Calculated properties

| formula | space group | system | observed | theory | result |
|---|---|---|---|---|---|
| SrMg2Sb2 | P-3m1 | - | volume = 29.96 Å³/atom (diffraction) | WC | V/N 29.7 Å³/atom |
| YCuCl4 | I41/a | - | - | HSE | theoretical Eg (direct) 3.99 eV |
| KSeO2Cl | P21/m, #11 | - | - | r²SCAN+rVV10 | ΔEf -1.33 eV/atom |
| BSeBr | Cc | - | - | r²SCAN+D4 | magnetization M 0.00 μB/atom |
| Li2TlAlS4 | I-42m | - | - | r²SCAN | high-frequency dielectric constant ε∞ (r2SCAN) 5.10 |
| TlMnZr2F11 | C2/m, #12 | - | - | r²SCAN | largest local magnetic moment (spin contribution) 4.660 μB |
| Zn2PCl | I-42d, #122 | - | - | DD-r²SCANH with spin-orbit coupling | DD-r2SCANH minimum direct gap minus fundamental gap 0.12 eV |
| NaZrS2 | R-3m, #166 | - | - | r²SCAN | V/N 19.8 Å³/atom |
| lanthanum oxyselenide (La2O2Se) | P-3m1, #164 | - | - | HSE | theoretical band-gap energy 3.38 eV |
| diamond (carbon) | - | +0.8% axial strain in the [001] direction | unstrained C (Fd-3m): thermal conductivity = 2200 W/(m K) (300 K); unstrained C (diamond, Fd-3m): thermal conductivity = 2000 W/(m K) (293 K), thermal conductivity = 2000 W/(m K) | GGA-PBEsol | min. optical phonon freq. at Γ (imag. as negative) 1295 cm⁻¹; mean phonon thermal conductivity κph at a temperature of 300 K 2283 W/mK; phonon thermal conductivity perpendicular to the c-axis at 300 K 2286 W/mK; lattice thermal conductivity parallel to c (300 K) 2278 W/mK; isotopically pure lattice thermal conductivity κ_pure at 300 K, averaged over x, y and z 3160 W/mK |
| beta-beryllium oxide | - | - | volume = 6.97 Å³/atom (diffraction) | PET-OMAD-S (machine-learned potential) | V/N 7.1 Å³/atom |
| zinc-blende beryllium telluride | - | -1% axial strain in the [111] direction | unstrained BeTe (sphalerite, F-43m): a = 5.626 Å (298 K); unstrained BeTe (zincblende, F-43m): density = 5.09 g/cm³ (calculated (X-ray) density) | GGA-PBEsol | unit-cell parameter a 5.596 Å; mass density 5.180 g/cc; nearest-neighbor distance averaged over all atoms 2.414 Å; min. Te–1NN distance 2.414 Å; longest Te bond length in the first coordination shell 2.426 Å; average transverse strain 0.179 % |